First-principles data

With r2SCAN, we obtain for B-type Er<sub>2</sub>SiO<sub>5</sub> (remark: without LO-TO splitting) a highest phonon wavenumber at q = 0 (without LO–TO splitting) of 1003 1/cm. With r2SCAN, we obtain for monoclinic Rb<sub>2</sub>WO<sub>4</sub> (C2/m, #12) (remark: without LO-TO splitting) a highest phonon wavenumber at q = 0 (without LO–TO splitting) of 938 1/cm. Calculations on titanite-type CaGe<sub>2</sub>O<sub>5</sub> (C2/c, #15) (-2% biaxial strain in the (001) plane) with PBEsol (remark: without LO-TO splitting) yield a highest phonon wavenumber at q = 0 (without LO–TO splitting) of 859 1/cm. With PET-OMAD-S+D3(BJ) (machine-learned potential), we obtain for tetragonal CHN (at 4.5 GPa) (remark: without LO-TO splitting) a highest phonon wavenumber at q = 0 (without LO–TO splitting) of 3020 1/cm. With EAM (force field), we obtain for tetragonal TiNiCu (I4mm, #107) (remark: doubtful: it relaxed to a cell whose proportions differ from the given one's by over 8%; without LO-TO splitting) a highest phonon wavenumber at q = 0 (without LO–TO splitting) of 271 1/cm. Calculations on rhombohedral GeNb(PO<sub>4</sub>)<sub>3</sub> (R3c, #161) with r2SCAN (remark: has imaginary modes; without LO-TO splitting) yield a highest phonon wavenumber at q = 0 (without LO–TO splitting) of 1289 1/cm. Calculations on orthorhombic Zn<sub>3</sub>Al (Imm2, #44) with PBEsol (remark: without LO-TO splitting) yield a highest phonon wavenumber at q = 0 (without LO–TO splitting) of 294 1/cm. Calculations on Li2ZnSnSTe3 (Cm) with PET-OMat-S (machine-learned potential) (remark: without LO-TO splitting) yield a highest phonon wavenumber at q = 0 (without LO–TO splitting) of 369 1/cm. With Hartree-Fock+SOC, we obtain for CdHgZn2S4 (P-42m) (+3.6% shear strain between [110] and [001]) (remark: without LO-TO splitting) a highest phonon wavenumber at q = 0 (without LO–TO splitting) of 313 1/cm. With PBEsol, we obtain for NbRhCoZn (I-4m2) (at 20 GPa) (remark: without LO-TO splitting) a highest phonon wavenumber at q = 0 (without LO–TO splitting) of 271 1/cm. With non-SCC DFTB (tight binding), we obtain for wurtzite BN (+1.12% shear strain between [1-100] and [11-20]) (remark: without LO-TO splitting) a highest phonon wavenumber at q = 0 (without LO–TO splitting) of 963 1/cm. Measurements on unstrained BN (hexagonal, AA' stacking, P63/mmc) find a highest zone-centre phonon of 1367 cm⁻¹ (infrared spectroscopy). With r2SCAN, we obtain for tetragonal Sr<sub>2</sub>Cu<sub>2</sub>TeSF<sub>2</sub> (P4mm, #99) (remark: without LO-TO splitting) a highest phonon wavenumber at q = 0 (without LO–TO splitting) of 302 1/cm. Calculations on hexagonal LaGaBi<sub>2</sub> (P6/mmm, #191) with r2SCAN+rVV10 (remark: without LO-TO splitting) yield a highest phonon wavenumber at q = 0 (without LO–TO splitting) of 256 1/cm. With r2SCAN, we obtain for tetragonal LuRhAu<sub>2</sub> (P4/mmm, #123) (on the lattice of ScRhAu2) (remark: without LO-TO splitting) a highest phonon wavenumber at q = 0 (without LO–TO splitting) of 185 1/cm. With rVV10, we obtain for trigonal ordered HfSe<sub>1.5</sub>Te<sub>0.5</sub> (P3m1, #156) (remark: without LO-TO splitting) a highest phonon wavenumber at q = 0 (without LO–TO splitting) of 209 1/cm. Calculations on monoclinic Bi(HSeO<sub>3</sub>)(SeO<sub>3</sub>) (Cc, #9) with r2SCAN+rVV10 (remark: without LO-TO splitting) yield a highest phonon wavenumber at q = 0 (without LO–TO splitting) of 3178 1/cm. Calculations on TiO<sub>2</sub>-II with PBEsol (remark: without LO-TO splitting) yield a highest phonon wavenumber at q = 0 (without LO–TO splitting) of 806 1/cm. In the lab, TiO2 (rutile, P42/mnm) shows a highest zone-centre phonon of 826 cm⁻¹ (Raman). Calculations on L12 TiPd<sub>3</sub> (+1.5% uniaxial strain along [111]) with HSE06 (remark: without LO-TO splitting) yield a highest phonon wavenumber at q = 0 (without LO–TO splitting) of 224 1/cm. Calculations on trigonal BaIrV<sub>2</sub>O<sub>8</sub> (P-3, #147) with r2SCAN (remark: has imaginary modes; without LO-TO splitting) yield a highest phonon wavenumber at q = 0 (without LO–TO splitting) of 944 1/cm. Calculations on tetragonal Zr<sub>2</sub>Pd<sub>2</sub>GaSb (I-42d, #122) with r2SCAN (remark: without LO-TO splitting) yield a highest phonon wavenumber at q = 0 (without LO–TO splitting) of 226 1/cm. With PET-MAD-S 1.6 (machine-learned potential), we obtain for roquesite (CuInS<sub>2</sub>) (+3% biaxial strain in the (001) plane, other dimensions held) (remark: without LO-TO splitting) a highest phonon wavenumber at q = 0 (without LO–TO splitting) of 290 1/cm. As measured, unstrained CuInS2 (I-42d) has a highest zone-centre phonon of 328 cm⁻¹ (infrared spectroscopy). Calculations on tetragonal Au<sub>5</sub>Cu<sub>4</sub> (I4/mmm, #139) with MACE-MPA-0 (machine-learned potential) (remark: without LO-TO splitting) yield a highest phonon wavenumber at q = 0 (without LO–TO splitting) of 165 1/cm. With r2SCAN+U, we obtain for rhombohedral CaBiFeTiO<sub>6</sub> (R3, #146) (remark: without LO-TO splitting) a highest phonon wavenumber at q = 0 (without LO–TO splitting) of 739 1/cm. Calculations on cubic NaLi<sub>2</sub>P (Fm-3m, #225) with PET-OMat-S (machine-learned potential) (remark: without LO-TO splitting) yield a highest phonon wavenumber at q = 0 (without LO–TO splitting) of 339 1/cm.